Computed values

Compound  Symmetry  System  observed  Method  Remark  Formation energy [eV per atom]
lautite (CuAsS)  Pnma  -  formation enthalpy = -64.3 kJ/mol (at 298 K, by electromotive force measurements)  DFT-HSE06  -  -0.3
tetragonal strontium titanate  -  -  SrTiO3 (Pm-3m): formation enthalpy = -1672.4 kJ/mol (298 K)  r2SCAN+rVV10  -  -3.5
InGaTe2 (indium gallium telluride)  R3m  -  -  DFT-r2SCAN  -  -0.3
Cu2ZnGa2Te5  C2  -  -  DFT-r2SCAN  -  -0.4
KCd4P3 (potassium cadmium phosphide)  R-3m  -  -  DFT-r2SCAN  -  -0.3
intermetallic Sm2Mg3In  R-3m  -  -  DFT-r2SCAN  -  -0.3
Ti4FeGeSb2  I4/mcm  no spin  -  DFT-r2SCAN  -  -0.4
ErFe4P2  P42/mnm  no spin  -  DFT-r2SCAN  -  -0.4
CeZr3  Pm-3m  -  -  DFT-PBE  -  0.1
KYO2 (potassium yttrium oxide)  R-3m  -  -  LAK  doubtful: it includes the strain energy of another functional's geometry  -3.1
Hf2VN3 (hafnium vanadium nitride)  P-3m1  -  -  DFT-PBEsol  doubtful  -1.7
Mg2MnH7  P42nm  no spin  -  DFT-r2SCAN  -  -0.2
TbNi2Sb2 (terbium nickel antimonide)  P4/nmm  -  -  DFT-r2SCAN  -  -0.6
LaPd2Sb2 (lanthanum palladium antimonide)  P4/nmm  -  -  PET-MAD-S 1.6 (machine-learned potential)  -  -0.9
intermetallic SrNiIn2  Cmcm  -  -  DFT-r2SCAN  -  -0.4
Mg2ZnN2  I4/mmm  -  -  DFT-r2SCAN  -  -0.6
Mg4Ti4B6O5  R-3m  -  -  DFT-PBE  -  -1.9
Cs2Ge2O3  I213  -  -  r2SCAN+rVV10  -  -1.6
CdSeO4  Pmn21  -  CdSeO4 (phase not stated): formation enthalpy = -634.12 kJ/mol (298.15 K, solution calorimetry)  r2SCAN+rVV10  -  -1.0
CoAs  Pnma  -  formation enthalpy = -40.6 kJ/mol (298.15 K)  DFT-PBE  -  -0.3
ZnCoCr4O8  F-43m  -  -  r2SCAN+U  -  -2.2
TaSiC2  R-3m  -  -  PET-MAD-S 1.6 (machine-learned potential)  -  0.1
niobium dioxide chloride  P21/m  -  -  r2SCAN+D4  -  -2.5
CsFeO2 (cesium iron oxide)  Ima2  -  -  DFT-r2SCAN  -  -1.8